Calculated properties

r2SCAN+rVV10 predicts that P-3m1 Sb2Te(0001) on Pm-3m HfRu(110) has a work of separation of 2.01 J/m^2, a minimum distance across the interface d$_{min}$ of 2.56 Å and a contact potential difference Φ(film) − Φ(substrate) of 0.01 eV.
r2SCAN meta-GGA gives Hg1 Mg2 N2 (C2/m, No. 12) a mean distance between the mercury site and the 3 closest atoms of 2.337 Å.
r2SCAN meta-GGA predicts that K2 Na1 O3 Tl1 (P2$_{1}$/c, No. 14) has a mean atomic volume of 18.7 Å3/atom.
r2SCAN meta-GGA predicts that Ca4PdIn (C2/c) has a mean atomic volume of 30.5 Å3/atom.
DFT (PBEsol) gives Ce4Pt3GeIn2 (Amm2) a softest optical mode frequency at q = 0 (negative if unstable) of 60.72 cm-1.
r2SCAN meta-GGA gives O8 Rb1 Se2 Y1 (P-3, No. 147) a shortest Se–O bond length of 1.61 Å, a shortest Y–O bond length of 2.24 Å and a shortest Rb–O bond length of 3.18 Å.
SCC-DFTB (tight binding) predicts that bct Si (I4/mmm, No. 139) (ε_[001] = +0.75%, uniaxial) has a mean atomic volume of 21.7 Å3/atom. Measurements on unstrained Si (Fd-3m) find a volume of 20.02 Å³/atom (diffraction).
r2SCAN meta-GGA predicts that Ce5 Si3 (P6$_{3}$/mcm, No. 193) has a spontaneous magnetization of 0.42 T and a spin polarisation P(E$_{F}$) of 77 %.
r2SCAN meta-GGA gives a chemically disordered alloy of Ga$_{x}$B$_{1-x}$N (x = 0.867) (P6$_{3}$mc, No. 186) a mixing enthalpy ΔH$_{mix}$ of 111.6 meV/atom, an interaction parameter Ω of 1.931 eV per shared site, a crystallographic density D$_{x}$ of 5.95 g/cm3 and a volume in excess of the Vegard's law prediction of 0.8 %.
r2SCAN meta-GGA gives Ag1 Mg3 Sc4 (P4/mmm, No. 123) an elastic stiffness C11 of 82.2 GPa, an elastic stiffness C12 of 49.3 GPa, an elastic stiffness C13 of 49.4 GPa, an elastic stiffness C33 of 66.4 GPa, an elastic stiffness C44 of 53.6 GPa and an elastic stiffness C66 of 54.7 GPa.
r2SCAN meta-GGA predicts that Ge3 Mn4 Ru1 (P-31m, No. 162) has a shear modulus μ of 56 GPa and an E-modulus of 146 GPa.
DFT (PBEsol) gives Fe1 Mn1 (Cmmm, No. 65) ((010)-plane biaxial strain: +2.4%) (remark: doubtful) a lattice constant a of 3.551 Å, a cell parameter along the b axis of 10.12 Å, a length of lattice vector c of 3.556 Å, a crystallographic density D$_{x}$ of 8.633 g/cm3, an average nearest-neighbor distance of 2.433 Å and a distance from manganese to the closest atom in its first coordination shell of 2.436 Å.
r2SCAN+rVV10 gives PbFCl-type SrIF an absolute value of the nuclear quadrupole coupling constant of iodine of 78.1 MHz, a maximum iodine nuclear quadrupole resonance (NQR) frequency of 23.4 MHz, a fluorine electric field gradient (V$_{zz}$) of -0.42 ×10²¹ V/m² and an asymmetry parameter of the electric field gradient at F of 0.00.
PET-MAD-S 1.6 (machine-learned potential) gives Mo1 Si1 Ti2 (Ama2, No. 40) a softest optical mode frequency at q = 0 (negative if unstable) of 156.4 cm-1.
r2SCAN meta-GGA gives Pt1 Rh2 Zn3 (P-3m1, No. 164) an average Rh Bader charge of -0.42 e, an average Pt Bader charge of -0.80 e and an average Zn Bader charge of 0.55 e.
r2SCAN+rVV10 gives Ba2SrSnSe4 (P2/m) an E_above_hull of 61 meV/atom, an energy of cohesion of 4.45 eV atom⁻¹, a crystallographic density D$_{x}$ of 5.11 g/cm3 and a formation enthalpy with spin-orbit coupling of -1.864 eV atom⁻¹.
r2SCAN+rVV10 predicts that In6GaN2As5 (Cm) has an electronic density of states near the Fermi level (within about 0.4 eV) of 0.096 states/eV per atom.
r2SCAN meta-GGA gives Y6Ni2Pd (Immm) an unscreened Drude plasma frequency ħω_p of 1.61 eV, a lowest bare plasma energy over all polarisations of 1.35 eV, a lowest plasmon energy ħω_pl of 12.31 eV, a −ε$_{1}$/ε$_{2}$ at 633 nm of 0.15, a percentage of solar radiation absorbed by an opaque slab of 43 % and a visible transmittance T$_{vis}$ at a film thickness of 10 nm of 26 %.
r2SCAN meta-GGA predicts that Cu2 Ir2 La3 Si4 (Immm, No. 71) has a Drude plasma frequency of 3.22 eV, an rms electron group velocity at E$_{F}$ of 3.75 ×10⁵ m/s, a ρλ of 19.1 ×10⁻¹⁶ Ω m², a lowest free-carrier plasma energy of 3.07 eV, a largest principal plasma frequency of 3.40 eV and a figure of merit ρλ along the optimal transport axis of 18.4 ×10⁻¹⁶ Ω m².
r2SCAN+rVV10 predicts that F7 K1 Mg2 Na2 (I4/mmm, No. 139) has a crystallographic density D$_{x}$ of 2.98 g/cm3, an energy above the convex hull of competing phases of 40 meV/atom and an energy of cohesion of 4.53 eV atom⁻¹.
r2SCAN+rVV10 predicts that C$_{2}$H$_{14}$N$_{6}$O$_{6}$P$_{2}$Zn (Fdd2, No. 43) has a Zn 3d PDOS per atom integrated over occupied states of 9.9, a centre of gravity of the occupied Zn 3d states with respect to the top of the valence band of -4.13 eV, a C 2p PDOS per atom integrated over occupied states of 1.8, a centre of gravity of the occupied C 2p states with respect to the top of the valence band of -5.89 eV, a P 3p PDOS per atom integrated over occupied states of 1.5 and a centre of gravity of the occupied P 3p states with respect to the top of the valence band of -5.25 eV.
r2SCAN meta-GGA predicts that Cd1 Li1 Np2 O8 (C2/m, No. 12) has a shortest Np–O bond length of 1.87 Å, a shortest Li–O bond length of 2.19 Å and a shortest Cd–O bond length of 2.20 Å.
RPBE predicts that Fe2MnSi (Fm-3m) (remark: in its own antiferromagnetic order) has a magnetic moment per atom of 0.00 μB/atom. Measurements on it find a saturation moment per atom of 0.55 μB (polycrystal, 3 K, vibrating sample magnetometry).
r2SCAN+D3(BJ)-ATM gives GaAl2As2Sb (Imm2) a mean atomic volume of 24.5 Å3/atom.